Computed values

NaH (sodium hydride) [Fm-3m, cubic] / PBEsol (remark: doubtful) / isotropically averaged linear thermal expansion coefficient (TEC) at 300 K 34.75 ppm/°C / Grüneisen parameter at 300 K 1.221 / C_p at 300 K 35.56 J/(mol K) / standard entropy at 298.15 K 37.98 J/(mol K); vs measured: linear thermal expansion coefficient 64 10⁻⁶/K (300 to 673 K), heat capacity 36.4 J/(mol K) (298.15 K, evaluated compilation), standard entropy 40 J/(mol K) (298.15 K, evaluated compilation)
CdZn2S3 [I-4m2] / PBEsol / lowest ω_opt(Γ) (< 0 if imaginary) 60.48 cm⁻¹ / isotropically averaged linear thermal expansion coefficient (TEC) at 300 K 5.977 ppm/°C / Grüneisen parameter at 300 K 0.716 / C_p at 300 K 136.98 J/(mol K) / standard entropy at 298.15 K 190.44 J/(mol K)
Cu3Au-type Zr3In / a learned potential, quasi-harmonic to first order, at constant pressure, on a structure that the potential relaxed and DFT didn't / heat capacity at constant pressure at 300 K by a learned potential 96.8 J/(mol K)
hexagonal titanium diboride (TiB2), under 5 GPa pressure / PBEsol / lowest ω_opt(Γ) (< 0 if imaginary) 539.2 cm⁻¹ / isotropically averaged linear thermal expansion coefficient (TEC) at 300 K 4.253 ppm/°C / linear thermal expansivity normal to the c-axis at 300 K 3.183 ppm/°C / α_c at 300 K 6.394 ppm/°C / Grüneisen parameter at 300 K 1.256 / C_p at 300 K 42.81 J/(mol K); vs measured: TiB2 (P6/mmm) at ambient pressure: linear thermal expansion coefficient 8 10⁻⁶/K; TiB2 (hexagonal, P6/mmm) at ambient pressure: linear thermal expansion coefficient 6.6 10⁻⁶/K (in the basal plane, 298 to 1273 K), linear thermal expansion coefficient 8.6 10⁻⁶/K (along c, 298 to 1273 K), heat capacity 43.8 J/(mol K) (ceramic, 300 K)
cubic strontium difluoride (SrF2) / PBEsol / isotropically averaged linear thermal expansion coefficient (TEC) at 300 K 17.73 ppm/°C / Grüneisen parameter at 300 K 1.670 / C_p at 300 K 69.75 J/(mol K) / standard entropy at 298.15 K 81.90 J/(mol K); vs measured: linear thermal expansion coefficient 17.5 10⁻⁶/K (270 K, interferometry), Grüneisen parameter 1.637 (fluorite, 295 K), heat capacity 70 J/(mol K) (298 K), standard entropy 82 J/(mol K) (cubic)
Cr1 F6 Zn1 [R-3, rhombohedral] / harmonic phonons (r2SCAN+U, with PBE+U's Born charges) / average vibrational frequency from r2SCAN with a Hubbard U correction 300 cm⁻¹ / maximum phonon frequency ω_max calculated with r²SCAN+U 717 cm⁻¹ / phonon zero-point energy E_ZP from r2SCAN with a Hubbard U correction 55.7 meV atom⁻¹ / r2SCAN+U harmonic constant-volume heat capacity at 298 K 164.0 J/(mol K)
Cs2 F5 I1 Si1 [P-6, hexagonal] / a learned potential, harmonic, at constant volume, on a structure that the potential relaxed and DFT didn't / constant-volume heat capacity C_V at 298 K (MLIP, harmonic approximation) 182.7 J/(mol K)
zinc-blende aluminium nitride (AlN) / PBEsol / isotropically averaged linear thermal expansion coefficient (TEC) at 300 K 3.083 ppm/°C / Grüneisen parameter at 300 K 0.774 / C_p at 300 K 30.58 J/(mol K) / standard entropy at 298.15 K 20.62 J/(mol K); vs measured: AlN (P63mc): heat capacity 30.1 J/(mol K) (300 K), standard entropy 20.2 J/(mol K) (298.15 K, evaluated compilation); AlN (wurtzite, P63mc): linear thermal expansion coefficient 4.4 10⁻⁶/K (ceramic, 298 to 673 K)
LaRhSb [Pnma] / PBEsol, quasi-harmonic to first order, at constant pressure, with the electrons' part, if any / constant-pressure heat capacity at 300 K calculated with PBEsol 76.2 J/(mol K)
NiF3 (nickel(III) fluoride) [R-3, rhombohedral] / harmonic phonons (r2SCAN+U, with PBEsol+U's Born charges) / ω_upper/ω_lower of the lowest-lying phonon gap (r2SCAN+U, 1 if none) 1.22 / phonon zero-point energy E_ZP from r2SCAN with a Hubbard U correction 62.5 meV atom⁻¹ / lattice vibrational entropy at 298 K from r²SCAN+U harmonic phonons 78.0 J/(mol K) / r2SCAN+U harmonic constant-volume heat capacity at 298 K 78.8 J/(mol K)
InP (indium(III) phosphide) / PBEsol / isotropically averaged linear thermal expansion coefficient (TEC) at 300 K 4.497 ppm/°C / Grüneisen parameter at 300 K 0.609 / C_p at 300 K 45.32 J/(mol K) / standard entropy at 298.15 K 64.54 J/(mol K); vs measured: linear thermal expansion coefficient 4.6 10⁻⁶/K (sphalerite, 300 K), Grüneisen parameter 0.6 (high-temperature value, thermal expansion), heat capacity 45.2 J/(mol K) (zincblende, 298 K), standard entropy 59.8 J/(mol K) (298 K)
Al1 Ni1 [R-3m, rhombohedral] / PBEsol / standard entropy at 298.15 K 52.22 J/(mol K); vs measured: Al1 Ni1 (CsCl type, Pm-3m): standard entropy 12.93 cal/(mol K) (298 K)
Au1 La1 Sb2 [P4/nmm, tetragonal] / PET-OMAD-S (machine-learned potential) / lowest ω_opt(Γ) (< 0 if imaginary) 32.66 cm⁻¹ / isotropically averaged linear thermal expansion coefficient (TEC) at 300 K 16.01 ppm/°C / Grüneisen parameter at 300 K 2.035 / C_p at 300 K 100.96 J/(mol K) / standard entropy at 298.15 K 197.72 J/(mol K)
rock-salt scandium mononitride (ScN) [Fm-3m, cubic], under 3 GPa pressure / PBEsol / isotropically averaged linear thermal expansion coefficient (TEC) at 300 K 7.008 ppm/°C / Grüneisen parameter at 300 K 1.695 / C_p at 300 K 37.70 J/(mol K) / standard entropy at 298.15 K 29.04 J/(mol K); vs measured: ScN (Fm-3m) at ambient pressure: linear thermal expansion coefficient 8.1 10⁻⁶/K (Debye-Scherrer X-ray diffraction), heat capacity 37 J/(mol K), standard entropy 30 J/(mol K)
zinc-blende cadmium(II) selenide (CdSe) / PBEsol / isotropically averaged linear thermal expansion coefficient (TEC) at 300 K 3.691 ppm/°C / Grüneisen parameter at 300 K 0.411 / C_p at 300 K 48.18 J/(mol K) / standard entropy at 298.15 K 86.04 J/(mol K); vs measured: CdSe (P63mc): linear thermal expansion coefficient 3.8 10⁻⁶/K (300 K); CdSe (hexagonal, point group 6mm, P63mc): heat capacity 49.4 J/(mol K) (single crystal, 298 K); CdSe (α, P63mc): standard entropy 85 J/(mol K) (298.15 K, second law evaluation, transpiration vapour pressure)
YTlS2 [R-3m] / PBEsol / standard entropy at 298.15 K 155.04 J/(mol K)